At the DFT-r2SCAN level, rhombohedral K2SnSi3O9 (R3, No. 146) shows a calculated smallest same-k valence-to-conduction gap with SOC of 4.93 eV.
At the DFT-r2SCAN level, Ca2Zn5Al3 (Ibam) shows an energy width ΔE of the hyperbolic window of 0.00 eV and an avg. Im ε_inter for λ from 800 to 2500 nm of 23.
At the DFT-r2SCAN level, tetragonal Pd2B (I4/mcm, No. 140) shows an electronic density of states near the Fermi level (within about 0.4 eV) of 0.364 states/eV per atom.
At the DFT-r2SCAN level, trigonal AuAgCo6In4 (P3m1, No. 156) shows a spectral reflectance at 589 nm of 46.08 %, an index of refraction at 589 nm of 2.308, an extinction coefficient k at 589 nm of 2.486, an index of refraction at 193 nm of 1.267 and an extinction coefficient k at 193 nm of 2.136.
According to r2SCAN+rVV10, melt-quenched amorphous Hf0.68Si0.32O1.41N0.4 (remark: a learned potential made the glass) has a mass density (ρ) of 7.51 g/cm^3.
According to DFT-r2SCAN, hexagonal Nb4GeB2P (P-6m2, No. 187) has a density of states at the Fermi energy of 0.39 per eV per atom.
According to PET-OMAD-S (machine-learned potential), Ca3Zn2Ga (P4/mmm) (+1% biaxial strain in the (100) plane, other dimensions held) has a strain-induced change in total energy of 1.217 meV atom⁻¹ and a ⟨σ_∥⟩ (tension positive) of 0.810 GPa.
At the r2SCAN+rVV10 with HSE06 band edges level, Sc4C3(100) (I-43d) covered by MgS(100) (Fm-3m) shows a valence band offset ΔE_v (positive if lower in the substrate) of -2.66 eV and a conduction band offset ΔE_c (positive if lower in the substrate) of 0.207 eV.
According to DFT-PBEsol, orthorhombic VPd5 (Cmmm, No. 65) has an electronic density of states near the Fermi level (within about 0.4 eV) of 1.070 states/eV per atom, a spin polarization around the Fermi energy of 18.49 % and a largest local magnetic moment (spin contribution) of 0.522 μ_B.
According to r2SCAN with HSE06 band edges, a Ce monovacancy in ceria (CeO2) (Fm-3m, No. 225) has a (−1/0) level relative to the valence band maximum of 1.40 eV and a (−1/0) level's depth below the conduction band minimum of 2.11 eV.
According to DFT-PBEsol, rhombohedral KYO2 (R-3m, No. 166) has a modulus of rigidity of 54 GPa and a Young modulus of 135 GPa.
At the r2SCAN+rVV10 level, a Pt2B(0001) (P6_3/mmc)/HfZrO4(102) (P2_1) [ferroelectric hafnia (210)] stack (remark: this method failed a lab check: work of separation) shows a work of separation of 1.38 J m-2.
At the HSEsol level, Cd substituting for Bi in trigonal PdSn6Bi2 (P31m, No. 157) (1 of 6 replaced) shows an electronic density of states near the Fermi level (within about 0.4 eV) of 0.374 states/eV per atom.
At the r2SCAN+rVV10 level, Fm-3m Pt(100) on I4/mmm Ba3In2O6(001) shows a shortest film–substrate distance of 2.10 Å and an interface dipole potential step ΔV of 2.81 eV.
At the DFT-r2SCAN level, Ti2NbRu (P4/mmm) shows an unscreened free-carrier plasma energy ħω_p of 5.08 eV, a lowest bare plasma energy over all polarisations of 3.62 eV, an energy of the lowest-lying plasmon of 10.46 eV, a solar energy absorption of an opaque layer of 39 %, a daylight transmittance of a 10 nm film of 15 % and an energy width ΔE of the hyperbolic window of 0.00 eV.
At the DFT-r2SCAN level, hexagonal SrPt3Ag2 (P6/mmm, No. 191) shows a plasma frequency ω_p of 4.35 eV, an rms band velocity at the Fermi level of 6.74 ×10⁵ m/s, a λ × ρ_0 of 18.7 ×10⁻¹⁶ Ω m², a smallest principal plasma frequency of 4.06 eV, a maximum plasma energy ħω_p of 4.49 eV and a ρλ along the most favorable axis of 17.2 ×10⁻¹⁶ Ω m².
According to DFT-r2SCAN, orthorhombic Pd4Au (Immm, No. 71) (remark: the magnetic order is undecided) has a net magnetic moment μ of 0.26 μB per atom.
According to DFT-HSE06, Si(001)/NiSi(001) heterointerface with B atoms occupying Si sites (sheet concentration of 1.12×10¹⁴ atoms/cm²) (remark: another sort of site lies lower; the contact is strongly strained; an idealized interface; the same calculation in r2SCAN failed its lab check) has a ΔE vs. main interface site (Si site, Si interior) of 1.08 eV, an energy for Si-site substitution in the third atomic layer of Si with respect to the main interfacial site of 0.58 eV, an energy change on moving from the main interface site to an interstitial site in the interface of -0.02 eV, an energy with respect to the main interfacial site when replacing Si in the first atomic layer of silicon of 0.00 eV and an E(Si site, bulk NiSi) − E(main interface site) of 1.68 eV.
At the DFT-HSE06 level, cubic LiScPtSi (F-43m, No. 216) shows a calculated energy band gap of 1.56 eV.
At the DFT-r2SCAN level, ThZr3Pt4 (Pmm2) shows a modulus of rigidity of 46 GPa and a Young modulus of 127 GPa.
According to r2SCAN+rVV10, orthorhombic RaCeAgSe3 (Cmcm, No. 63) has a ΔE_hull of 0.0 meV atom⁻¹, an atomization energy per atom of 4.67 eV atom⁻¹, a calculated density of 6.76 g/cm^3 and a ΔE_f with SOC of -1.789 eV atom⁻¹.
At the py-sc-fermi, on r2SCAN's energies with HSE06's band edges level, chalcopyrite MgSnP2 (remark: perhaps far too low) shows a base-10 logarithm of the hole carrier concentration per cubic centimeter at 700 K of 10.2.
According to DFT-r2SCAN, hexagonal Ge2WN4 (P6_3/mmc, No. 194) has a net magnetic moment μ of 0.00 μB per atom.
According to r2SCAN+rVV10, a MoP(10-11) (P-6m2)/YGe(010) (Cmcm) stack has a work of separation of 3.24 J m-2, a shortest film–substrate distance of 2.51 Å and a ΔΦ (film relative to the substrate) of 0.19 eV.
According to r2SCAN+U, Co3O5F (Pmn21) has a mean atomic volume of 8.8 Å3/atom.
At the DFT-r2SCAN level, cubic MgInCr4Se8 (F-43m, No. 216) shows a mean Bader effective charge Q_B of Mg of 1.64 e, a mean Bader effective charge Q_B of In of 1.08 e, a mean Bader effective charge Q_B of Cr of 1.26 e and a mean Bader effective charge Q_B of Se of -0.97 e.
At the r2SCAN+rVV10 with HSE06 band edges level, Li substituting for Mg in orthorhombic ordered Mg0.5Zn0.5Se (Pmn2_1, No. 31) (remark: further charges may be stable) shows a (−1/0) level relative to the valence band maximum of 0.53 eV and a (−1/0) level's depth below the conduction band minimum of 2.45 eV.
According to DFT-r2SCAN, Ba2Pt2GaSn3 (Cm) has an Im ε_inter at ħω = 0.5 eV of 53, an Im ε_inter at ħω = 0.75 eV of 36, an Im ε_inter at ħω = 1 eV of 21, an Im ε_inter at ħω = 1.25 eV of 16, an Im ε_inter at ħω = 1.5 eV of 14 and an Im ε_inter at ħω = 2 eV of 13.
At the DFT-r2SCAN level, tetragonal CsTa26S4 (P4/mmm, No. 123) shows a B_0 of 107 GPa.
At the a learned potential level, amorphous Ge27Se44.5Te28.5 shows a mass density (ρ) of 4.492 g/cm^3, a number of atoms per unit volume of 29.692 atoms/nm³ and a mean coordination number of 2.576.
At the DFT-r2SCAN level, tetragonal BaMgInSn2 (I-4m2, No. 119) shows a ΔE_f of -0.50 eV atom⁻¹.
At the RPBE level, Bi6Cu3S10I (Pnma) shows a mean atomic volume of 26.1 Å3/atom. When it is measured, the volume is 23.98 Å³/atom (296 K, diffraction).